Crystal & Space group & System & measured & Method & Remark & Computed E$_{gap}$ [eV] \\
\hline
Cu2SnCl6 & R3 & -1.5% biaxial strain in the (0001) plane & - & PBEsol+D3(BJ) & - & 0.74 \\
Zn$_3$BeO$_4$ & Pmn2$_1$ & - & - & r2SCAN & - & 2.22 \\
In$_3$Ga$_4$BSb$_8$ & P3m1 & +1.2% uniaxial strain along [11-20] & - & PBEsol & - & 0.00 \\
SmCrO3 & Pnma & - & - & vdW-DF2 & 4f levels left out & 1.61 \\
FePtNi$_2$ & F222 & - & - & AM05 & - & 0.00 \\
ScHfNbO$_6$ & P-31c & - & - & DD-RSH-CAM & - & 5.82 \\
Ni$_4$As$_3$Se$_5$ & R3 & - & - & r2SCAN & - & 0.00 \\
NdDyBiO$_4$I & P4mm & - & - & HSE06 & 4f levels left out & 3.12 \\
SrMgScPt$_2$ & F222 & - & - & mBEEF & - & 0.00 \\
alpha-cristobalite SiO$_2$ & - & +0.5% biaxial strain in the (001) plane & unstrained SiO2 (phase not stated): band gap = 9.0 eV (300 K) & PBEsol & - & 5.53 \\
Mg$_4$Ag$_6$InHg & P2/m & 1 + 1 superlattice & - & HSE06 & - & 0.00 \\
Cs$_4$AuLiAs$_2$ & C2/m & - & - & GW (G0W0@r2SCAN) & - & 1.93 \\
Cu$_4$ZnCdSn$_2$S$_8$ & C2 & +1% biaxial strain in the (001) plane & - & LDA & - & 0.26 \\
Cd2SnSSe2 & P3m1 & - & - & PBEsol & - & 0.79 \\
HgSnZn2Te4 & I-4 & - & - & HSE12+SOC & - & 0.62 \\
CSe$_2$ & Cmce & - & - & HSE06 & - & 2.47 \\
BaSnF6 & Fm-3m & +1.6% biaxial strain in the (001) plane, other dimensions held & - & HSE06 & - & 8.01 \\
Rb$_2$Cu$_2$TiS$_4$ & P4$_2$/mcm & on the r2SCAN structure & optical gap = 2.19 eV (at an unstated temperature, from optical measurements) & CAM-B3LYP & - & 5.36 \\
C$_7$Cl$_9$N & Fdd2 & - & - & r2SCAN+D4 & - & 3.78 \\
LaCuOS & P4/nmm & on the lattice of LaCuOSe & unstrained LaCuOS (P4/nmm): band gap = 3.1 eV (298 K) & GW (G0W0@HSE06) & - & 2.64 \\
LaRu$_2$In$_2$B & P4/mmm & - & - & PBEsol & - & 0.00 \\
MgInBr$_3$ & Pnma & - & - & HSE06 & - & 2.45 \\
Ba2PbTe3 & P-3m1 & +2% biaxial strain in the (0001) plane & - & HSE06 & - & 2.14 \\
Ga3AlP4 & P-43m & - & - & r2SCAN & - & 1.88 \\
Ge$_4$Si$_5$O$_{18}$ & C2 & - & - & G0W0 with spin-orbit coupling & - & 7.65 \\
Sn5PTe4 & Imm2 & - & - & r2SCAN+rVV10 & - & 0.00 \\
(010)-oriented Sc$_6$Ge$_2$PTe$_3$ surface & C2/m & 17.7 Å film & - & r2SCAN+D3(BJ)-ATM+SOC & - & 0.00 \\
Rb$_2$TeSe$_4$ & C2/m & - & - & HSE06 with spin-orbit coupling & - & 1.62 \\
(100)-oriented Al$_2$O$_3$ surface & Cmc2$_1$ & 14.6 Å film & bulk Al2O3 (α, R-3c): band gap = 8.8 eV (300 K) & optB88-vdW & - & 2.10 \\
Mg$_3$Rh$_4$Al & R-3m & - & - & r2SCAN & - & 0.00 \\
PtIn6Ge2O9 & Fm-3m & - & - & GW (G0W0@r2SCAN) & - & 2.85 \\
BiAs$_2$Te$_3$ & P-3m1 & - & - & HSE06+D3(BJ) & - & 0.00 \\